Within DFT (r2SCAN), GdBO3 (space group C2/c) is found to have a highest spin moment in any atom-centred sphere of 6.87 μB, an avg. spin splitting (VBM − 1 eV to VBM) of 0.017 eV, an average spin splitting within 1 eV above the conduction band minimum of 0.003 eV and an E(best non-AM order) − E(best AM order) of 0.0 meV per magnetic atom.

triclinic Zn2Nb2Se5 (space group No. 1) was studied in r2SCAN+rVV10 (remark: the magnetic order is undecided), where its maximum local moment m_max equals 1.13 μB, its saturation magnetic polarisation Js equals 0.02 T, its spin polarization ratio at the Fermi energy (absolute value) equals 27 % and its min(E_non-FM) − EFM equals 3 meV per magnetic atom.

Within DFT (r2SCAN), triclinic CuTiO3 (space group No. 2) (calculated at 600 K) is found to have a lattice thermal conductivity of 4.5 W/m·K, a κL (isotopically pure) of 4.5 W/m·K, a lattice thermal conductivity at a grain size of 100 nm of 3.6 W/m·K, a phononic thermal diffusivity of 1.2 mm²/s, a volumetric heat capacity at constant volume of 3.64 MJ/(m³ K) and a heat-capacity-weighted anharmonic linewidth (% of frequency) of 6.0.

Within hybrid DFT (HSE06), Cu2InGaTe4 (space group I-4) (+0.75% biaxial strain in the (110) plane) is found to have a calculated bandgap of 1.1 eV. When Cu2InGaTe4 (alloy, I-42d) is measured, the band gap is 1.27 eV (film, optical absorption).